With r2SCAN+rVV10, we obtain for a film of MAX-phase Ti<sub>2</sub>AlN(10-10) on hexagonal GaN(10-10) a minimum atom–atom distance between film and substrate of 1.89 Å and an interfacial dipole shift of -0.326 eV.
Calculations on a W interstitial in zincblende cadmium(II) sulfide (space group F-43m, #216) with DFT-HSE06 (remark: further charges may be stable) yield a ZPL position for electron capture by a center of charge +4 of 1.19 eV, a Franck-Condon shift d<sub>FC</sub> for capture of an electron by a center of charge +4 of 0.39 eV, a mean phonon energy E<sub>ph</sub> for capture of an electron by the +4 charge state of 27 meV, a lower limit of the Huang-Rhys parameter for electron capture at q = +4 of 14.7, a classical activation energy for non-radiative electron capture by a centre of charge +4 of 0.40 eV and an emission peak energy for radiative electron capture in charge state +4 of 0.80 eV.
Measurements on Yb3Ag2 (P4/mbm) find a density of 8.56 g/cm³ (U3Si2 type, X-ray density, X-ray diffraction). With DFT-r2SCAN, we obtain for Yb3Ag2 (space group P4/mbm) a modulus of elasticity in shear of 17.8 GPa, a Young modulus of 46.8 GPa, a lateral contraction ratio ν of 0.32, a mass per unit volume of 9.19 g cm⁻³, a bulk modulus of elasticity of 42.9 GPa and a universal anisotropy index (5G_V/G<sub>R</sub> + K<sub>V</sub>/K<sub>R</sub> − 6) of 1.2.
In the lab, BaSi2 (Pnma) shows a longitudinal speed of sound of 4.1 km/s (measured sound velocity) and a Debye temperature of 260 K. Calculations on orthorhombic barium disilicide with DFT-r2SCAN yield a B/G ratio of 1.65, a longitudinal elastic wave velocity (v<sub>l</sub>) of 4.11 km s⁻¹, a transverse wave speed c<sub>T</sub> of 2.38 km s⁻¹, a Debye sound velocity v<sub>D</sub> of 2.64 km s⁻¹, a Debye temperature (Θ<sub>D</sub>) of 255 K and a κ<sub>L</sub>,min of 0.52 W/(m·K).